Computed values

Compound, Symmetry, Theory, Remark, Result, expt.
tetragonal ZnBeGe2N4, #82, r2SCAN, -, field gradient Vzz (Zn) -0.13 ×10²¹ V/m²; field gradient's asymmetry (Zn) 0.00; quadrupole coupling size (Zn) 0.383 MHz; highest NQR line (Zn) 0.115 MHz; field gradient Vzz (Be) 0.11 ×10²¹ V/m²; field gradient's asymmetry (Be) 0.00, -
farringtonite Mg3(PO4)2, P21/c, PBE+D3, -, volume 12.3 Å³/atom, volume 10.99 Å³/atom (diffraction)
orthorhombic Sr2MoO4, #61, r²SCAN+U, has imaginary modes; without LO-TO splitting, highest zone-center phonon 811 cm-1, -
orthorhombic Sr3Cu2O5, #71, r2SCAN, -, formation energy -2.18 eV/atom, -